Tables give the first electron affinity of sulfur as 2.08 eV.

The element titanium has a first electron affinity of 0.076 eV.

What is the first electron affinity of beryllium? It is zero or negative, since the atom doesn't bind an extra electron.

Tables give the first electron affinity of rubidium as 0.49 eV.

The measured first electron affinity of thorium is 0.61 eV.

Silver has a first electron affinity of 1.30 eV.